DFT results

* BiNaSe$_{2}$ (space group Fdd2): r²SCAN+rVV10 energy of formation -0.83 eV per atom
* IrNiY (space group Imma), 1 + 1 superlattice: DFT-PBEsol volume 16.1 Å³ per atom
* Al$_{2}$CoRu (space group P4/mmm): MACE-MPA-0 (machine-learned potential) bulk modulus 185 GPa
* CaMgAg (space group Pnma): DFT-PBE density 3.78 g/cm³, energy above competing phases -49 meV/atom, cohesive energy 2.28 eV/atom, states at Fermi level 0.54 per eV per atom
* RhTe (space group P63/mmc): DFT-r2SCAN width of the hyperbolic range of photon energy 0.00 eV, chroma C* 14, lightness L* 82, redness a* -3, yellowness b* 14, least plasma energy over polarisations 5.19 eV
* ZnSe: DFT-HSE06 calculated least direct gap 2.48 eV [lab value: band gap = 2.6 eV (0 K)]
* PtNa$_{2}$Br$_{6}$ (space group Fm$\bar{3}$m): r²SCAN+rVV10 density 4.66 g/cm³, energy above competing phases 87 meV/atom, cohesive energy 2.84 eV/atom
* SnGaSrH (space group P3m1): DFT-r2SCAN lowest optical phonon at the zone centre (negative if imaginary) 103.0 cm⁻¹
* MgO, +2% biaxial strain in the (111) plane: rigid-ion Morse (force field) volume 9.8 Å³ per atom [lab value: unstrained MgO (Fm-3m): volume = 9.35 Å³/atom (300 K, diffraction)]
* CaWO4 (space group I41/a): DFT-HSE06 calculated band gap 5.69 eV
* MoTi$_{2}$NaO$_{6}$ (space group Cm): r²SCAN+U net moment 0.30 μB per atom
* GaZn (space group R$\bar{3}$m): r²SCAN+rVV10 net moment 0.00 μB per atom
* NaFePdF6 (space group R3), double counting: following, kelvin: 600: PBEsol+DMFT at 600 K, paramagnetic paramagnet's gap by DMFT 4.1 eV, paramagnet's largest lasting local moment along one axis by DMFT 4.8 μB, largest instantaneous local moment along one axis by DMFT 4.84 μB
* AlRuTi (space group I4mm): DFT-r2SCAN volume 14.7 Å³ per atom
* GaKAsH (space group P3m1): DFT-HSE06 calculated least direct gap 1.89 eV
* Ga$_{2}$K$_{2}$As$_{2}$O$_{7}$ (space group P$\bar{3}$m1): DD-RSH-CAM with spin-orbit coupling calculated band gap 7.35 eV
* Hf3ScN4 (space group Pm-3m): DFT-PBEsol energy of formation -2.06 eV per atom
* MgSr$_{2}$Br$_{6}$ (space group P$\bar{3}$1m): HSE06+D3 energy of formation -2.09 eV per atom
* NaTaO3 (space group R3c): MACE-MPA-0 (machine-learned potential) bulk modulus 126 GPa
* Co$_{6}$TaTi (space group P$\bar{6}$m2): SevenNet-l3i5 (machine-learned potential) lowest optical phonon at the zone centre (negative if imaginary) 71.54 cm⁻¹
* Sn$_{2}$Cs$_{2}$O$_{3}$ (space group Pnma): r²SCAN+rVV10 volume 26.2 Å³ per atom [lab value: volume = 26.63 Å³/atom (diffraction)]
* NiHfGe (space group F$\bar{4}$3m): SCAN hole mass (harmonic mean over directions) 0.491 m_e, shear modulus (Hill average) 96.60 GPa, Young's modulus (Hill average) 242.4 GPa, elastic constant C11 290.7 GPa, elastic constant C12 101.8 GPa
* zinc-blende BeTe: DFT-PBE hole mass (harmonic mean over directions) 0.284 m_e
* Ac2Rh5B4 (space group Fmmm), (011) surface: DFT-r2SCAN surface energy 1.50 J/m²
* hexagonal close-packed Os: DFT-r2SCAN density 22.54 g/cm³, energy above competing phases 1 meV/atom, cohesive energy 8.12 eV/atom, states at Fermi level 0.58 per eV per atom [lab value: density = 22.57 g/cm³ (hcp, 293 K), cohesive energy = 187 kcal/mol (hcp, heat of sublimation)]
* WSe2, doped with 10^20.7 cm⁻³ Nb, grown at 900 °C with anion share 0.65: VASP (PBEsol) (remark: an upper limit) log10 of the compensating charge per cm³ 12
* K2YScO4 (space group C2/m): DFT-r2SCAN (remark: without LO-TO splitting) top optical phonon 523 cm⁻¹
* Al$_{5}$Nb$_{3}$ (space group P4/mmm): DFT-r2SCAN lowest optical phonon at the zone centre (negative if imaginary) 131.5 cm⁻¹
* OsBa$_{2}$H$_{6}$ (space group Fm$\bar{3}$m): r²SCAN+D3 energy of formation -0.67 eV per atom
* InBPSb (space group P3m1): rSCAN energy of formation 0.05 eV per atom
* AgY$_{2}$NaS$_{4}$ (space group P2/m): DFT-r2SCAN volume 22.0 Å³ per atom
* Y3ZrB8 (space group P6/mmm): PET-OMAD-S (machine-learned potential) bulk modulus 167 GPa